First-principles data

According to r2SCAN, intermetallic SrMg5In7 (Imm2, no. 44) has a reflectance at 450 nm of 79 %, a reflectance at 550 nm of 77 %, a reflectance at 633 nm of 75 % and a reflectance at 650 nm of 74 %.
According to r2SCAN with HSE06 band edges, Cl replacing O in Mo2O4(P2O7) (Pnma, no. 62) (4c position, (x, y, z) = (0.05, 0.25, 0.08), growth chemical potentials minimizing the defect's E_form) has an energy of formation for net charge +1 with the electron chemical potential at the VBM of -1.50 eV and an energy of formation for net charge 0 with the electron chemical potential at the VBM of 1.19 eV.
According to HSE06, wolframite NiWO4 has a theoretical energy band gap of 3.9 eV. Experimentally, it has a band gap of 3.0 eV (monoclinic wolframite, powder, 300 K, optical absorption).
At the r2SCAN level, tantalum vanadium carbide (TaV2C2) (R-3m, no. 166) shows a real part of the relative permittivity at 633 nm of 1.8 and an imaginary relative permittivity (2nk) at 633 nm of 22.
At the r2SCAN+rVV10 with HSE06 band edges level, an Al2O3(11-23) [R-3c]/LiCl(100) [Fm-3m] stack shows a valence band offset ΔEv (positive if lower in LiCl) of -0.0413 eV and a conduction band offset ΔEc (positive if lower in LiCl) of 0.261 eV.
At the HSE12 level, As replacing N (site 1 of 2) in alpha-SrCN2 (1 in every 16 substituted) shows a theoretical maximum bandgap in the neighbourhood of the Fermi energy of 4.229 eV and a theoretical highest occupied to lowest unoccupied eigenvalue gap of 4.229 eV.
At the r2SCAN + SOC level, Cd2P3Cl (C2/c, no. 15) shows a S (undoped, τ ∝ 1/DOS, 900 K) of -595 uV/K.
According to full matrix elements in PBEsol, on HSE06's bands, zinc aluminum sulfide (Zn2Al2S5) (P2_1, no. 4) has an electron mobility calculated with full electron–phonon matrix elements of 240 cm²/Vs.
According to HSE06, Be replacing Al next to Ca replacing Al in wurtzite AlN has a complex binding energy for Fermi level in the middle of the gap (positive if bound) of -0.42 eV, a complex binding energy for Fermi level at the conduction band minimum (positive if bound) of -0.42 eV and a complex binding energy for neutral pair from neutral constituents (positive if bound) of 0.73 eV.
At the r2SCAN level, intermetallic Fe6CoAl (P4/mmm, no. 123) shows an E_f of -0.1 eV atom⁻¹.
At the r2SCAN level, yttrium rhodium iridium germanide (YRhIrGe2) (I-4m2, no. 119) shows an absorption cross section per particle volume (C_abs/V) for a small sphere immersed in water, 400 to 700 nm of 18 μm²/μm³ and an absorption cross section per particle volume (C_abs/V) for a small sphere immersed in water, 700 to 1350 nm of 5.5 μm²/μm³.
According to r2SCAN, intermetallic HfPd9Ga2 (P4/mmm, no. 123) has a ρλ along the worst axis of 18.9 ×10⁻¹⁶ Ω m².
According to r2SCAN+U+rVV10, K2Co(CO3)2·4H2O (P2_1/c, no. 14) has an electric field gradient (EFG) Vzz at potassium nuclei of 1.74 ×10²¹ V/m², a η of the EFG at K of 0.11, an absolute value of eQV_zz/h at the potassium nucleus of 2.53 MHz, a highest nuclear quadrupole resonance frequency of potassium of 1.27 MHz, an electric field gradient (EFG) Vzz at cobalt nuclei of 10.0 ×10²¹ V/m² and a η of the EFG at Co of 0.85.
According to r2SCAN with HSE06 band edges, Mg replacing La in calcium lanthanum niobium oxide (Ca2LaNbO6) (Pc, no. 7) has a photoluminescence linewidth at 300 K for recombination of a conduction-band electron with the defect in charge state 0 of 0.74 eV.
According to r2SCAN+rVV10, C5H7N9 (Pc, no. 7) has an electron band mass of 5.90 m_e.
At the HSE06 level, Te 3d5/2 in monoclinic As2Te3 shows a binding energy relative to the valence band maximum of 569.28 eV.
According to r2SCAN+rVV10, Sr4Se3S (P4/mmm) has a me* (∥ ab) of 0.39 m_e and an electron effective mass along [001] of 0.42 m_e.
At the r2SCAN level, the (103) face of yttrium palladium germanide (YPd2Ge2) (I4/mmm, no. 139) (Pd-terminated, with Ge beneath) shows a surface formation energy of 1.0 J/m2.
At the r2SCAN level, Ca2Pt2AsP (Pmc2_1, no. 26) shows a calculated density of 7.76 g/cm^3.
According to r2SCAN, Na5LiO2Se (P4/mmm, no. 123) has an energy offset between the first and second valence bands of 0.00 eV.
According to r2SCAN, B replacing Si next to a H interstitial in alpha-quartz SiO2 has a (+1/0) charge transition level above the VBM of -0.35 eV.
According to r2SCAN, strontium germanide (SrGe3) (I4/mmm, no. 139) has an ε2 at 0.5 eV excluding the intraband (Drude) term of 125, an ε2 at 0.75 eV excluding the intraband (Drude) term of 55, an ε2 at 1 eV excluding the intraband (Drude) term of 30, an ε2 at 1.25 eV excluding the intraband (Drude) term of 24, an ε2 at 1.5 eV excluding the intraband (Drude) term of 20 and an ε2 at 2 eV excluding the intraband (Drude) term of 15.
According to r2SCAN, SrCuSi4O10 (P4/ncc, no. 130) (at T = 300 K) has a median group velocity of heat-carrying phonons of 2.2 km s⁻¹.
At the r2SCAN level, magnesium rhodium nitride (Mg2Rh6N) (Fm-3m, no. 225) shows an E_f of -0.3 eV atom⁻¹.